Calculated properties

compound  symmetry  theory  result  lab value
orthorhombic KSCN  -  DFT-r2SCAN  volume 21.0 Å³/atom  volume 20.93 Å³/atom (diffraction)
Al2O2BrCl  Amm2  r²SCAN+rVV10  density 3.42 g/cm³; energy above competing phases 41 meV/atom; cohesive energy 5.18 eV/atom  -